Computed values

## Al7P6Sb (space group R3m, #160)
SevenNet-l3i5 (machine-learned potential) results
heat of formation: -0.54 eV/atom

## O12Sc6Te (space group R-3, #148)
r²SCAN results
theoretical minimum direct band gap with spin-orbit coupling: 4.31 eV

## CoGeO6Y2 (space group P21/c, #14)
r²SCAN+U results
hull distance: 0.0 meV/atom
ρ: 6.08 g cm⁻³

## EuAl2Si2 (space group P-3m1)
r²SCAN results
worst-axis ρ0λ: 63.6 ×10⁻¹⁶ Ω m²
charge-current spin polarization Pj: 38 %

## SrMg2InSn2 (space group P-3m1)
r²SCAN results
remark: metallic, and in good metals electrons carry most of the heat
B/G: 4.40
longitudinal wave velocity: 3.19 km s⁻¹
transverse sound velocity: 1.33 km s⁻¹
average speed of sound: 1.51 km s⁻¹
Debye temperature θD: 149 K
minimum phonon thermal conductivity: 0.36 W/mK

## ErAl3C3 (space group P63/mmc)
r²SCAN results
remark: has imaginary modes; without LO-TO splitting
highest phonon wavenumber at q = 0 (without LO–TO splitting): 849 cm^-1

## Hg5Se2Te4Zn (space group P3m1, #156)
Stillinger-Weber (force field) results
Hill-averaged shear modulus GH: 16.40 GPa
isotropic Young's modulus in the Voigt–Reuss–Hill (VRH) scheme: 44.07 GPa
elastic constant C11: 72.42 GPa
elastic constant C12: 36.72 GPa
elastic constant C13: 33.19 GPa
elastic constant C33: 71.52 GPa

## CdZn4S3Te2 (space group R3m), +1.5% biaxial strain in the (11-20) plane, other dimensions held
PET-OMAD-S (machine-learned potential) results
lowest optical phonon frequency at Γ (imaginary shown as negative): 27.13 cm^-1

## IrNi2O5 (space group P-1, #2)
r²SCAN+U results
site magnetic moment (max.): 1.57 Bohr magnetons
magnetization: 0.14 T
spin polarization ratio at the Fermi energy (absolute value): 3 %

## RbAuSe2O8 (space group P-1)
MACE-MPA-0+D3(BJ) (machine-learned potential) results
mean atomic volume: 17.3 Å³ per atom
experiment: RbAuSe2O8 (C2/m): volume = 15.55 Å³/atom (diffraction)

## Ag2CsO4V (space group I-42m, #121)
r²SCAN results
zz component of the V electric-field-gradient tensor in its principal axis system: -2.32 ×10²¹ V/m²
η of the EFG at V: 0.00
unsigned quadrupole coupling constant (QCC) of V: 2.92 MHz
maximum vanadium nuclear quadrupole resonance (NQR) frequency: 0.626 MHz
zz component of the O electric-field-gradient tensor in its principal axis system: -3.88 ×10²¹ V/m²
η of the EFG at O: 0.51

## Cu2GaS3 (space group Cc, #9)
r²SCAN results
heat of formation: -0.58 eV/atom

## GaRh5Y6 (space group C2/m, #12), neutral Ga antisite on the Rh site (Ga_Rh) (site 3 of 3), 24-atom simulation cell, with respect to the elemental phases
PBEsol results
formation energy E_f: 0.37 eV

## CoNi (space group R-3m)
r²SCAN results
width of the hyperbolic frequency range: 0.00 eV
average interband ε₂ between 800 and 2500 nm: 41

## Al4As3GaNP (space group Cm, #8)
r²SCAN+SOC results
mean atomic volume: 19.5 Å³ per atom

## Al2GaTe3 (space group C2/m, #12)
r²SCAN+rVV10 results
zz component of the Ga electric-field-gradient tensor in its principal axis system: -7.94 ×10²¹ V/m²
η of the EFG at Ga: 0.10
unsigned quadrupole coupling constant (QCC) of Ga: 32.8 MHz
maximum gallium nuclear quadrupole resonance (NQR) frequency: 16.4 MHz